When Sr2SnO4 (I4/mmm) is measured, the bulk modulus is 122 GPa (powder, synchrotron XRD in a diamond anvil cell). With r2SCAN, we obtain for Ruddlesden-Popper Sr2SnO4 (space group I4/mmm) a dω/dP of the highest-frequency phonon of 12.2 cm-1/GPa, a Grüneisen parameter of the highest-frequency mode of 2.16, a smallest Gruneisen parameter of phonon modes at 50 cm-1 and above of 0.14 and a volumetric elastic modulus of 126 GPa.